Simulation summary

Task: estimate the DFT-HSE06 result for 2H-YCuO₂ in P6₃/mmc (-1.6% strain applied along the [0001] axis).
Answer: volume 15 Å³/atom

Q: What does r2SCAN+U give for Y₂MgVO₆ in C2/m?
A: The volume is 11 Å³/atom.

Q: What does r2SCAN+U give for CuMn₂(PO₄)₂ in P2₁/c?
A: The volume is 12 Å³/atom.

Task: estimate the DFT-PBEsol result for Hg₂Ge₂P₃Bi in C2.
Answer: volume 25 Å³/atom

Q: What does DFT-r2SCAN give for CaAlIO₆ in P-31c?
A: The volume is 12 Å³/atom.

Q: What does r2SCAN+rVV10 give for AlSi6As in R3m?
A: The volume is 21 Å³/atom.

Task: estimate the r2SCAN+rVV10 result for ordered Ba₀.₂₅Ca₀.₇₅S in P6₃/mmc.
Answer: volume 25 Å³/atom

Task: estimate the DFT-r2SCAN result for ZrTa3B4 in Pmm2.
Answer: volume 12 Å³/atom

Q: What does Stillinger-Weber (force field) give for Zn₃SeTe₂ in Pmm2?
A: The volume is 26 Å³/atom.

Task: estimate the DFT-r2SCAN result for Ba2HoBiO6 in R-3.
Answer: volume 16 Å³/atom

Task: estimate the GFN1-xTB (tight binding) result for rock-salt PbSe in Fm-3m (+0.5% biaxial strain in the (110) plane).
Answer: volume 26 Å³/atom
When unstrained PbSe (Fm-3m) is measured, the volume is 28.71 Å³/atom (diffraction).

Q: What does rVV10 give for Zr3Se4Te2 in P3m1?
A: The volume is 28 Å³/atom.

Q: What does DFT-r2SCAN give for Ba2TmO3Cl in P4/nmm?
A: The volume is 20 Å³/atom.

Task: estimate the DFT-r2SCAN result for In₅GaP₂As₄ in P4mm.
Answer: volume 22 Å³/atom

Q: What does DFT-r2SCAN give for DyScO2Se in P21/m?
A: The volume is 17 Å³/atom.

Task: estimate the SevenNet-0 (machine-learned potential) result for NbCoPb in F-43m.
Answer: volume 18 Å³/atom

Q: What does DFT-PBEsol give for AgLa₃Y₂ in P4/mmm?
A: The volume is 31 Å³/atom.

Q: What does DFT-PBEsol give for Ge₂N₂O in I4/mmm?
A: The volume is 13 Å³/atom.
Experimentally, Ge2N2O (Cmc21) has a volume of 13.68 Å³/atom (diffraction).

Q: What does rVV10 give for AsP₃ in Cm?
A: The volume is 22 Å³/atom.

Q: What does DFT-r2SCAN give for Ni2PdCu6 in P-6m2?
A: The volume is 12 Å³/atom.

Q: What does DFT-PBEsol give for In₄Al₃Sb₂As₅ in R3m ((10-10) plane strained biaxially by -0.8%)?
A: The volume is 27 Å³/atom.

Q: What does DFT-PBEsol give for Ti₂NbCo₄Ge₄ in Immm ((010) plane strained biaxially by +0.75%)?
A: The volume is 13 Å³/atom.

Task: estimate the SevenNet-0 (machine-learned potential) result for VAu₄ in Fmmm.
Answer: volume 17 Å³/atom

Q: What does r2SCAN+rVV10 give for GeS2 in P42/nmc?
A: The volume is 22 Å³/atom.
In the lab, GeS2 (I-42d) shows a volume of 22.88 Å³/atom (diffraction).